Calculated properties

- Fe2O2(CO3) (space group Amm2): PBE average volume per atom 15.4 Å³ per atom
- Ta2Al3C4 (space group P63/mmc): PBE average volume per atom 11.3 Å³ per atom
- calcium perchlorate (space group No. 12): r²SCAN average volume per atom 15.1 Å³ per atom; vs lab value: Ca(ClO4)2 (Pbca): volume = 13.46 Å³/atom (295 K, diffraction)
- aluminum nitride: PBEsol average volume per atom 10.5 Å³ per atom; vs lab value: volume = 10.43 Å³/atom (diffraction)
- (As2I4)(NH3) (space group No. 1): rev-vdW-DF2 average volume per atom 26.9 Å³ per atom
- cubic boron arsenide, (110) in-plane biaxial strain of +1.2%: GFN1-xTB (tight binding) average volume per atom 13.3 Å³ per atom; vs lab value: unstrained BAs (F-43m): volume = 13.63 Å³/atom (diffraction)
- AlB2-type yttrium diboride (space group No. 191): r²SCAN average volume per atom 12.1 Å³ per atom; vs lab value: volume = 11.98 Å³/atom (diffraction)
- Li2BaGeSe4 (space group No. 121): HSEsol average volume per atom 24.9 Å³ per atom